Computed values

Hf₂NbTe in No. 123 / r2SCAN / shortest Hf–Nb bond length: 2.99 Å / shortest Hf–Te bond length: 3.05 Å
VIr2Pt in Ama2 / r2SCAN / Vzz at the V nucleus: -1.82 ×10²¹ V/m² / ηQ(V): 0.85 / V quadrupolar coupling magnitude: 2.29 MHz / max. NQR freq. (V): 0.452 MHz
SrGeO3 in Pm-3m / HSE06 / calculated minimum direct band gap: 2.73 eV / calculated band-gap energy (incl. SOC): 2.00 eV [lab value: smallest direct gap = 3.5 eV (cubic perovskite), band gap = 2.8 eV (cubic perovskite)]
Ba3CaNp2O9 in C2 / r²SCAN+U / occupation n_5p per Ba atom: 5.9 / normalized first moment of the occupied Ba 5p projected density of states about the VBM: -12.32 eV / occupation n_6d per Np atom: 1.6 / normalized first moment of the occupied Np 6d projected density of states about the VBM: -4.02 eV / occupation n_5f per Np atom: 3.6 / normalized first moment of the occupied Np 5f projected density of states about the VBM: -1.76 eV